{"compound": "monoclinic C16H19OP", "space_group": "Pc", "method": "r²SCAN+rVV10 shifted to the HSE06 gap", "threshold energy for direct absorption of 1 per micrometer [eV]": 5.06, "theoretical optical absorption onset relative to E_g [eV]": 0.09, "threshold energy for direct absorption of 10 per micrometer [eV]": 5.07, "linear absorption coefficient (direct transitions, 589 nm) [per μm]": 0.00, "ideal solar conversion efficiency of a 0.5 micron thick PV cell without phonon-assisted absorption [%]": 0.0}
{"compound": "cubic Sr2P", "space_group": "Fd-3m", "system": "(001)-oriented surface, 9.3 Å slab", "method": "hybrid DFT (HSE06)", "electronic density of states near the Fermi level (within about 0.2 eV) [states/eV per atom]": 0.516}
{"compound": "triclinic Al11Cr4", "space_group": "P-1", "method": "DFT (r2SCAN)", "average partial charge on chromium by Bader partitioning [e]": -0.95, "average partial charge on aluminum by Bader partitioning [e]": 0.34}
{"compound": "A15 triniobium germanide", "method": "DFT (r2SCAN)", "modulus of hydrostatic compression [GPa]": 181}
{"compound": "SbAs3Se8", "space_group": "Cm", "method": "DFT (r2SCAN)", "remark": "doubtful: it includes the strain energy of another functional's geometry", "enthalpy of mixing ΔH_mix from the C2/m end members AsSe2 and SbSe2 [meV per atom]": 6.520}
{"compound": "tetragonal FeTlRb2O4", "space_group": "I-4", "method": "r²SCAN+U shifted to the HSE06 gap", "index of refraction at 589 nm for light polarized perpendicular to the c-axis": 2.09, "c-axis refractive index at 589 nm": 2.01}
{"compound": "monoclinic ScAcAg2Se4", "space_group": "P2/m", "method": "EV93", "remark": "doubtful", "direction-averaged hole mass m_h (harmonic mean) [mₑ]": 0.351}
{"compound": "trigonal SnHf4Se8Te2", "space_group": "P3m1", "system": "substitutional Br on the Te site (Br_Te) (site 1 of 2), 1 of 6 replaced", "method": "HSE06+D3(BJ)", "electronic density of states near the Fermi level (within about 0.4 eV) [states/eV per atom]": 0.136}
{"compound": "orthorhombic Sc3As2S", "space_group": "Immm", "method": "DFT-LDA", "electronic density of states near the Fermi level (within about 0.2 eV) [states/eV per atom]": 0.293}
{"compound": "trigonal Bi4GeTe6S", "space_group": "P-3m1", "method": "HSE06 + spin-orbit coupling", "intrinsic S_aa(600 K) [μV/K]": -42}
{"compound": "tetragonal VZrO4", "space_group": "I41/a", "method": "DFT (r2SCAN)", "E_form [eV per atom]": -3.15}
{"compound": "V3Ni on amorphous SiO2", "method": "r²SCAN with HSE06 band edges", "remark": "a learned potential made the glass; doubtful", "hole barrier height [eV]": 5.12}
{"compound": "melt-quenched amorphous HfBaSiLaON (20.6 at.% Hf, 9.9 at.% Ba, 7.4 at.% Si, 3.3 at.% La, 34 at.% O and 24.7 at.% N)", "method": "r²SCAN+rVV10", "remark": "a learned potential made the glass", "mass density ρ_m [g/cm3]": 7.09}
{"compound": "tetragonal Ir4La2GeP3", "space_group": "P-4m2", "method": "DFT (r2SCAN)", "shear modulus of elasticity [GPa]": 75.6, "tensile modulus [GPa]": 199, "negative ratio of transverse to axial strain": 0.32, "crystallographic density D_x [g/cm3]": 11.6, "modulus of hydrostatic compression [GPa]": 182, "universal elastic anisotropy (A_U)": 0.28}
{"compound": "rhombohedral ScKO2", "space_group": "R-3m", "system": "substitutional Fe on the Sc site (Fe_Sc)", "method": "r²SCAN with HSE06 band edges", "emission FWHM at 300 K for hole capture in charge state -1 [eV]": 0.64}
{"compound": "tetragonal AlNaSe2", "space_group": "I-42d", "method": "MVS", "theoretical direct band gap [eV]": 4.156}
{"compound": "monoclinic RhSe4", "space_group": "P21/c", "method": "r²SCAN+rVV10", "DOS at the Fermi level [per eV per atom]": 0.49}
{"compound": "rhombohedral aluminium nitride", "space_group": "R3m", "system": "uniaxial [0001] strain of -1.6%", "method": "MEAM (force field)", "volume [Å3/atom]": 10.4, "measured": "unstrained AlN (P63mc): volume 10.43 Å³/atom (diffraction)"}
{"compound": "PdSO4", "space_group": "C2/c", "system": "at 600 K", "method": "DFT (r2SCAN)", "median v_g of heat-carrying phonons along the direction of lowest κ [km s⁻¹]": 1.6, "median lifetime of the phonons responsible for heat conduction along the hardest heat-flow direction [ps]": 5.5}
{"compound": "2H-tungsten(IV) telluride", "space_group": "P63/mmc", "system": "W self-interstitial (W_i), growth conditions giving the lowest defect formation energy", "method": "r²SCAN+rVV10 with HSE06 band edges", "defect formation energy at the valence band maximum (q = +2) [eV]": 2.42, "defect formation energy at the valence band maximum (q = +1) [eV]": 2.36}
{"compound": "ScYO3", "space_group": "R-3", "method": "hybrid DFT (HSE06)", "theoretical VBM–CBM gap [eV]": 6.09, "measured": "ScYO3 (amorphous): band gap 6.0 eV (film)"}
{"compound": "orthorhombic ordered Mg0.5Cd0.5Te", "space_group": "Pmn21", "system": "Cd-on-Te antisite defect (Cd_Te), 2a position with (x, y, z) = (0, 0.08, 0.37)", "method": "r²SCAN+rVV10 with HSE06 band edges", "remark": "further charges may be stable", "unpaired electron number in the q = +2 state": 0.00, "unpaired electron number in the q = 0 state": 0.00, "unpaired electron number in the q = -1 state": 1}
{"compound": "K2S3", "space_group": "Cmc21", "system": "holes", "method": "HSE06 + spin-orbit coupling", "highest power factor normalised by the relaxation time at 300 K [×10¹⁰ W/(m K² s)]": 9.5, "highest power factor normalised by the relaxation time at 600 K [×10¹⁰ W/(m K² s)]": 12, "highest power factor normalised by the relaxation time at 900 K [×10¹⁰ W/(m K² s)]": 12}
{"compound": "Sr3Ca2Si2N6", "space_group": "C2/c", "method": "DFT (r2SCAN)", "Pugh's ductility index (B/G)": 1.94, "longitudinal sound velocity v_L [km s⁻¹]": 6.42, "speed of sound (transverse waves) [km s⁻¹]": 3.55, "average elastic wave velocity v_m [km s⁻¹]": 3.95, "Debye temp. [K]": 471, "minimum lattice thermal conductivity κ_min [W m⁻¹ K⁻¹]": 1.2}